Calculated properties

Compound & Symmetry & Theory & Formation energy [eV per atom] & measured \\
\hline
ScFeO3 & Pnma & DFT-r2SCAN & -2.72 & - \\
Zn3NiSc4 & P4/mmm & DFT-r2SCAN & -0.42 & - \\
K2CuVS4 & Fddd & DFT-r2SCAN & -1.18 & - \\
ZnRu6Si & P4/mmm & rMS-RPBEl & 0.04 & - \\
CdK6O4 & P63mc & DFT-r2SCAN & -1.26 & - \\
Mn4LiC3 & P4/mmm & DFT-r2SCAN & 0.21 & - \\
Mg8Ga & I4/mmm & DFT-r2SCAN & -0.02 & - \\
TaMn2 & P63/mmc & DFT-r2SCAN & -0.09 & formation enthalpy -43.51 kJ/mol (C14 Laves, MgZn2-type, high-temperature direct synthesis calorimetry) \\